r²SCAN run on Zr3GeO in Cmcm (remark: metallic, and in good metals electrons carry most of the heat) finished: electronic heat conductivity λ_e at room temperature by the Wiedemann–Franz–Lorenz law = 18 W/m·K, B/G ratio = 1.93, longitudinal sound velocity = 6.13 km s⁻¹, shear sound velocity = 3.39 km s⁻¹, average acoustic velocity = 3.78 km s⁻¹, characteristic Debye temperature Θ = 439 K, amorphous limit of the lattice thermal conductivity = 1.1 W/m·K
r²SCAN run on CaBe2Ge2-type Ni2LaAs2 (remark: metallic, and in good metals electrons carry most of the heat) finished: electronic heat conductivity λ_e at room temperature by the Wiedemann–Franz–Lorenz law = 15 W/m·K, B/G ratio = 2.13, longitudinal sound velocity = 5.04 km s⁻¹, shear sound velocity = 2.71 km s⁻¹, average acoustic velocity = 3.02 km s⁻¹, characteristic Debye temperature Θ = 350 K, amorphous limit of the lattice thermal conductivity = 0.88 W/m·K [measured: Ni2LaAs2 (ThCr2Si2-type tetragonal, I4/mmm): Debye temperature 256 K (ceramic, calorimetric, specific heat)]